DFT results

Crystal	Space group	Functional	Remark	Result	expt.
Mg8V5O16	P1	r2SCAN+U	the magnetic order is undecided	largest atomic magnetic moment 1.50 Bohr magnetons; saturation magnetization 0.00 T; energy of the lowest non-ferromagnetic order relative to the ferromagnetic state -27 meV per magnetic atom	-
AgVP2Se6	P1	r2SCAN+rVV10	-	largest atomic magnetic moment 1.84 Bohr magnetons; saturation magnetization 0.10 T	AgVP2Se6 (C2): saturation moment per atom 0.15 μB (isothermal magnetization)
gadolinium titanium niobate	P2_1/c	DFT-HSE06	the magnetic order is undecided	largest atomic magnetic moment 6.88 Bohr magnetons; saturation magnetization 0.00 T; energy of the lowest non-ferromagnetic order relative to the ferromagnetic state -1 meV per magnetic atom	-
Ruddlesden–Popper Sr3V2O7	I4/mmm	DFT-r2SCAN	the magnetic order is undecided	largest atomic magnetic moment 0.81 Bohr magnetons; saturation magnetization 0.16 T; energy of the lowest non-ferromagnetic order relative to the ferromagnetic state 0.0 meV per magnetic atom	-
SrCe5Ni3	R-3m	DFT-r2SCAN	-	largest atomic magnetic moment 0.66 Bohr magnetons; saturation magnetization 0.00 T; unsigned degree of spin polarisation at E_F 2 %; energy of the lowest non-ferromagnetic order relative to the ferromagnetic state -21 meV per magnetic atom	-
LaBiCrO6	Cc	r2SCAN+U	-	largest atomic magnetic moment 1.64 Bohr magnetons; saturation magnetization 0.00 T; energy of the lowest non-ferromagnetic order relative to the ferromagnetic state -11 meV per magnetic atom	-
Cu9Si12CO32F6	P-1	r2SCAN+U+rVV10	the magnetic order is undecided	largest atomic magnetic moment 0.76 Bohr magnetons; saturation magnetization 0.15 T; energy of the lowest non-ferromagnetic order relative to the ferromagnetic state 0.0 meV per magnetic atom	-